Simulation summary

C6H14Cl2CuN6O4 (space group P21/c) by HSE06 hybrid DFT -> calculated least direct gap 4.02 eV
Ga2Cu2LaCa (space group P-3m1) by r2SCAN meta-GGA -> interband ε2 (0.5 eV) 60, interband ε2 (0.75 eV) 39, interband ε2 (1 eV) 26, interband ε2 (1.25 eV) 24, interband ε2 (1.5 eV) 19, interband ε2 (2 eV) 9.0
In2ZnCu2S5 (space group Cm) by r2SCAN meta-GGA -> magnetic moment 0.0 μB/atom
NiNb2Ge (space group P21/m) by r2SCAN meta-GGA -> mean Bader basin volume (Nb) 15.0 Å³, mean Bader basin volume (Ni) 14.7 Å³, mean Bader basin volume (Ge) 17.5 Å³
AuCrO4 (space group P21/m) by HSE06 hybrid DFT -> sizes of the largest moments within atomic spheres (Au) 0.33 μB
Fe2(O2)F5 (space group Imma) by r2SCAN+U -> electron mass (along c) 0.18 m_e
SnSiSe3 (space group P21/c) by DD-r2SCANH -> calculated band gap 2.5 eV
AuTe2I (space group Pmma) by HSE06 + spin-orbit coupling -> undoped Seebeck coefficient (a, 300 K) -56 μV/K, undoped Seebeck coefficient (a, 600 K) -86 μV/K, undoped Seebeck coefficient (a, 900 K) -88 μV/K, undoped Seebeck coefficient (b, 300 K) 33 μV/K, undoped Seebeck coefficient (b, 600 K) 59 μV/K, undoped Seebeck coefficient (b, 900 K) 68 μV/K
Cd4Zn2SeTe5 (space group P3m1) by r2SCAN meta-GGA -> volume 32 Å³/atom
m-HfO2, defect pair of Sr substituting for Hf and La substituting for Hf (Sr_Hf–La_Hf) by PBE0 (remark: the host may rearrange around La_Hf–Sr_Hf(0); the host may rearrange around La_Hf–Sr_Hf(-1)) -> transition level above valence band (0/-1) 1.28 eV
corundum-type Ta2Mg4O9 (space group P-3c1) by r2SCAN meta-GGA -> elastic constant (C11) 297 GPa, elastic constant (C12) 121 GPa, elastic constant (C13) 85.7 GPa, elastic constant (C33) 291 GPa, elastic constant (C44) 76.8 GPa, elastic constant (C14) 14.3 GPa
TaN (10-10) [P-6m2] on rhombohedral InSe (0001) by r2SCAN+rVV10 -> shortest distance across 3.27 Å, interface dipole 0.02 eV
D024 Pt3Hf by r2SCAN meta-GGA -> mean Bader charge (Hf) 2.01 e, mean Bader charge (Pt) -0.67 e
CrNb3 (space group P63/mmc) by r2SCAN-L -> formation energy 0.2 eV/atom
MnZn2K2Te4 (space group C2/m) by r2SCAN+rVV10 shifted to the HSE06 gap -> refractive index at long wavelengths 2.52, electronic permittivity 6.37, refractive index at 589 nm 2.75, birefringence at long wavelengths 0.132, birefringence at 589 nm 0.196, onset of direct absorption at 1 per μm 2.68 eV
PuLi2Cl8 (space group C2/m) by r2SCAN+rVV10 -> electron effective mass 21.00 m_e
MoVTa2 (space group P4/mmm) by r2SCAN meta-GGA -> states at the Fermi level 0.98 per eV per atom
Li2B4O7 (space group I41cd) by r2SCAN0 -> isotropic shear modulus 47.5 GPa, isotropic Young's modulus 104 GPa, isotropic Poisson's ratio 0.0958, elastic constant C11 138 GPa, elastic constant C12 -1.2 GPa, elastic constant C13 25.8 GPa [experiment: C11 135 GPa (single crystal, constant electric field), C12 1.5 GPa (tetragonal), C13 29.7 GPa (single crystal, 298 K)]
ThRb2TeO6 (space group Fm-3m) by HSE06 hybrid DFT -> calculated band gap 4.8 eV
Ca2Cu6Ge5 (space group I4/mmm) by r2SCAN meta-GGA -> electrons per atom (filled shells, Cu 3d) 9.7, band centre from the Fermi level (filled shells, Cu 3d) -3.31 eV, electrons per atom (filled shells, Ge 4s) 1.5, band centre from the Fermi level (filled shells, Ge 4s) -8.94 eV, electrons per atom (filled shells, Ge 4p) 3.5, band centre from the Fermi level (filled shells, Ge 4p) -3.15 eV
Ir7V (space group Fm-3m) by HSE06 hybrid DFT -> density of states within about 0.2 eV of the Fermi level 0.628 states/eV per atom, shear modulus (Hill average) 267.9 GPa, Young's modulus (Hill average) 651.8 GPa, elastic constant C11 653.1 GPa, elastic constant C12 247.9 GPa, elastic constant C44 323.1 GPa
Sn2Al3RuY3 (space group P-62m) by DFT (PBEsol) -> calculated band gap 0.0 eV
quartz-type GaPO4, at 600 K by r2SCAN meta-GGA -> frequency below which heat is carried in 100 nm grains (90%) 153 cm-1
CuAu (space group R-3m) by SCAN+rVV10 -> volume 14 Å³/atom [experiment: CuAu (P4/mmm): volume 14.39 Å³/atom (diffraction)]
CuGe (space group P213), (221)-oriented surface by r2SCAN meta-GGA (remark: perhaps lowered by a distortion) -> surface energy 0.2 J/m2
MgAgPO4 (space group P-1) by r2SCAN meta-GGA -> nearest neighbours (P–O) 1.51 Å, nearest neighbours (Mg–O) 1.99 Å, nearest neighbours (Ag–O) 2.24 Å
C15 Mo2Zr (space group Fd-3m), neutral Zr-on-Mo antisite defect (Zr_Mo), 24-atom cell, Zr-rich by WC (remark: doubtful: it includes the strain energy of another functional's geometry) -> formation energy 0.3 eV
Ga2Ca3As4 (space group C2/c) by DFT (PBEsol) -> volume 24 Å³/atom
C6H12PON3 (space group R3m) by r2SCAN+rVV10 shifted to the HSE06 gap -> onset of direct absorption at 1 per μm 5.84 eV, calculated onset above band gap 0.40 eV, onset of direct absorption at 10 per μm 7.01 eV, direct absorption at 589 nm 0.00 per μm, efficiency of an ideal solar cell 0.5 μm thick by direct absorption 0.0 %
amorphous Hf51Ba28Ti21 oxide by r2SCAN+rVV10 (remark: a learned potential made the glass; this method failed its lab check; its conductivities tend to be low) -> Allen-Feldman thermal conductivity at 300 K 0.619 W/(m K), thermal diffusivity at 300 K 0.285 mm²/s
Sc2FeCu (space group P4/mmm) by r2SCAN meta-GGA -> mean field temperature 1030 K, Curie Weiss temperature 1030 K
In2CuPS2 (space group I-4m2), small hole polaron by r2SCAN meta-GGA (remark: no self-trapped carrier was found) -> trapping energy 0.00 eV